Simulation summary

r²SCAN gives Ga3SiCN3 in Pm an atomic volume of 11.0 Å3/atom. SevenNet-0 (machine-learned potential) gives orthorhombic La3MgO in Pmmm an atomic volume of 27.3 Å3/atom. r²SCAN gives monoclinic Ir2Si4Y3 in C2/m an atomic volume of 19.7 Å3/atom. LDA gives Sr2Mg2SiGe in P4mm an atomic volume of 24.7 Å3/atom. MACE-MPA-0 (machine-learned potential) gives orthorhombic As2La4Ni4PSb in Imm2 an atomic volume of 21.1 Å3/atom. r²SCAN+U predicts that YVF7 in P21/c has an atomic volume of 13.6 Å3/atom. PET-OMat-S (machine-learned potential) predicts that monoclinic LaSi2Zn in P21/m (+1.5% strain applied along the [100] axis) has an atomic volume of 20.2 Å3/atom. Tersoff (force field) predicts that zinc-blende OZn (+4.5% strain applied along the [001] axis) has an atomic volume of 11.9 Å3/atom. When unstrained OZn (P63mc) is measured, the volume is 11.90 Å³/atom (293 K, diffraction).